Q: What does r2SCAN give for ScCo2B2 (I4/mmm)?
A: The mean Bader charge on scandium atoms is 1.67 e, the mean Bader charge on cobalt atoms is -0.23 e and the mean Bader charge on boron atoms is -0.60 e.

Q: What does r2SCAN+rVV10 with HSE06 band edges give for GeI2 on SnS (remark: this method failed a lab check: barrier for holes)?
A: The valence-band offset (SnS minus GeI2) is 1.190 eV.

Task: estimate the r2SCAN+U+rVV10 result for CuFeO(OH)2F (P2_1/m).
Answer: shear elastic modulus 30 GPa and elastic modulus 78 GPa

Q: What does SevenNet-l3i5 (machine-learned potential) give for CsK2ScP2O8 (P-3m1)?
A: The lowest q = 0 optical phonon frequency ν_opt (minus sign if imaginary) is 45.14 cm-1.

Q: What does r2SCAN give for Ni3Cu4 (I4/mmm)?
A: The shear elastic modulus is 73.5 GPa, the elastic modulus is 195 GPa, the Poisson's ratio ν is 0.33, the theoretical density is 9.29 g/cm³, the bulk modulus is 187 GPa and the universal anisotropy factor AU is 1.3.

Task: estimate the r2SCAN result for Li2Se2O7 (Pnma).
Answer: hole mass along the b-axis 3.6 m_0, hole effective mass along c 17 m_0 and hole mass along the a-axis 21 m_0

Task: estimate the r2SCAN result for Ti2Pt2GaBi (I-42d).
Answer: m* of holes parallel to the (001) plane 1.6 m_0 and hole effective mass along c 1.5 m_0

Q: What does HSE06 give for a neutral strontium-on-indium antisite (next to 11 In and 1 Sr) in SrIn8 (I4/mmm) (27-atom cell, In-rich) (remark: doubtful: it includes the strain energy of another functional's geometry)?
A: The defect formation energy is 0.6 eV.

Task: estimate the r2SCAN with HSE06 band edges result for a hydrogen interstitial defect in Nb2O2(SO4)3 (Pna2_1).
Answer: E_ZPL (hole capture, initial charge 0) 3.70 eV, lattice relaxation energy for hole capture by the 0 charge state 0.66 eV, average vibrational quantum for hole capture by a center of charge 0 111 meV, HR factor S, lower limit (h⁺ capture, charge state 0) 6.0, classical activation energy for non-radiative capture of a hole by the defect with charge 0 3.46 eV and Eem (radiative h⁺ capture, initial charge 0) 3.03 eV

Q: What does BEEF-vdW give for Cs3Rb2CuBiSb (R3m) (at 2 GPa)?
A: The average electron effective mass is 0.19 m_0.

Q: What does r2SCAN give for Sr3Ni2Ga3 (Cmcm)?
A: The mean Bader charge on strontium atoms is 1.28 e, the mean Bader charge on nickel atoms is -0.87 e and the mean Bader charge on gallium atoms is -0.69 e.

Q: What does HSE06 give for ordered Cs0.5Na0.5H (P4/nmm)?
A: The calculated energy gap is 3.7 eV.

Q: What does r2SCAN give for Y5Ge3C (P6_3/mcm)?
A: The frequency-pressure slope of the highest phonon mode is 6.1 cm-1/GPa, the mode gamma of the highest-energy phonon is 0.88, the min. Grüneisen γ (modes ≥ 50 cm-1) is 0.41 and the K is 81 GPa.

Q: What does HSEsol give for Sr2CdO2I2 (C2/m)?
A: The calculated energy gap is 4.0 eV.

Task: estimate the vdW-DF3-opt2 result for TaNb3Se2 (P4mm) (-1.5% biaxial strain in the (001) plane).
Answer: volume 18 Å³ per atom

Task: estimate the r2SCAN with HSE06 band edges result for antimony incorporated on the germanium sublattice in kyanite-type Al2GeO5 (site 2i at 0.21 0.7 0.07).
Answer: N_unpaired (q = +1) 0.00, N_unpaired (q = 0) 1 and N_unpaired (q = -1) 0.00

Q: What does HSE06, on the structure from r2SCAN+U give for MnWO4 (P2/c)?
A: The ε_inf is 4.71.
Experiment gives MnWO4 (P2/c) an electronic permittivity of 5.48 (monoclinic wolframite-type, single crystal, along b, 10 K, polarized infrared reflectivity).

Task: estimate the r2SCAN+SOC result for holes in Cu2InAlS4 (I-4) (remark: The undoped crystal's own electrons and holes change the coefficient by 10 μV/K or more up to 10¹⁸ per cm³ at 900 K, and the second set's often at heavier doping and lower temperature too. Those values hang on the gap, and on giving electrons and holes the same relaxation time. r2SCAN usually makes a gap too narrow. HSE06 gives these bands a gap of 2.06 eV).
Answer: S at carrier concentration 1e+18 cm⁻³ and T = 600 K 758 μV/K, S at carrier concentration 1e+19 cm⁻³ and T = 600 K 560 μV/K, S at carrier concentration 1e+20 cm⁻³ and T = 600 K 364 μV/K and S at carrier concentration 1e+21 cm⁻³ and T = 600 K 179 μV/K

Q: What does r2SCAN give for Ti3NbMn4 (Pmmm)?
A: The C44 is 94.3 GPa, the C55 is 46.5 GPa and the C66 is 53.2 GPa.

Task: estimate the r2SCAN result for CsKSiF6 (P312).
Answer: in-plane (ab) electron effective mass 0.64 m_0 and electron effective mass along [001] 0.62 m_0

Task: estimate the r2SCAN result for Cu4Au2Al (Cmmm).
Answer: ΔEf -0.1 eV atom⁻¹

Q: What does r2SCAN give for NiRhP6 (C2/m)?
A: The nickel 3d density of states at the Fermi energy per eV per nickel atom is 0.87, the rhodium 4d density of states at the Fermi energy per eV per rhodium atom is 0.32 and the phosphorus 3p density of states at the Fermi energy per eV per phosphorus atom is 0.22.

Q: What does r2SCAN give for a Cs2PtH6(111) slab (Fm-3m) (Cs-terminated, with 3 H beneath)?
A: The surface energy is 0.1 J/m^2.

Q: What does r2SCAN+rVV10 give for Ge5As2Te8 (C2/m)?
A: The As–Te nearest-neighbor distance is 2.79 Å and the Ge–Te nearest-neighbor distance is 2.81 Å.

Task: estimate the r2SCAN+SOC result for MnNi4Au (F-43m).
Answer: local orbital moment on Ni for spin quantisation along the a axis 0.041 μ_B

Task: estimate the r2SCAN+rVV10 result for La5RhSb2 (Pnma).
Answer: calculated band gap with SOC 0.00 eV

Q: What does r2SCAN+SOC give for holes in Cu2HgGeTeS3 (Cm) (remark: The undoped crystal's own electrons and holes change the coefficient by 10 μV/K or more up to 10¹⁸ per cm³ at 300 K, up to 10¹⁹ at 600 K and up to 10²⁰ at 900 K, and the second set's often at heavier doping and lower temperature too. Those values, of which some even have their sign reversed, hang on the gap, and on giving electrons and holes the same relaxation time. r2SCAN usually makes a gap too narrow. HSE06 gives these bands a gap of 0.80 eV)?
A: The maximum power factor divided by relaxation time at room temperature is 18 ×10¹⁰ W/(m K² s), the maximum power factor divided by relaxation time at 600 K is 44 ×10¹⁰ W/(m K² s) and the maximum power factor divided by relaxation time at 900 K is 65 ×10¹⁰ W/(m K² s).

Q: What does r2SCAN+DMFT at 600 K with a fixed double counting, paramagnetic give for Li2CoN (Immm) (double counting: fixed, bands: r2scan, kelvin: 600)?
A: The DMFT bandgap Eg in the PM phase is 0.0 eV, the largest long-lived local moment along one axis in paramagnetic DMFT is 0.49 μ_B and the largest equal-time local moment along one axis in DMFT is 1.51 μ_B.

Q: What does r2SCAN+rVV10 give for α-CaF2(111) on a monoclinic Bi2Se3O10(110) substrate?
A: The separation work is 0.40 J/m^2, the d_min (film–substrate) is 2.17 Å and the interface dipole potential step ΔV is -0.20 eV.

Task: estimate the r2SCAN result for Fe4Co3PtB4 (Amm2).
Answer: magnetic moment 1.1 μB/atom

Q: What does r2SCAN+SOC give for holes in quartz-type AlAsO4 (remark: The holes are so heavy that they may hop rather than move in bands, which the calculation assumes)?
A: The S at carrier concentration 1e+18 cm⁻³ and T = 300 K is 793 μV/K, the S at carrier concentration 1e+19 cm⁻³ and T = 300 K is 595 μV/K, the S at carrier concentration 1e+20 cm⁻³ and T = 300 K is 396 μV/K and the S at carrier concentration 1e+21 cm⁻³ and T = 300 K is 198 μV/K.

Q: What does r2SCAN give for LaSc2Pt2 (I4/mmm)?
A: The reflectivity (450 nm) is 36 %, the reflectivity (550 nm) is 53 %, the reflectivity (633 nm) is 54 % and the reflectivity (650 nm) is 56 %.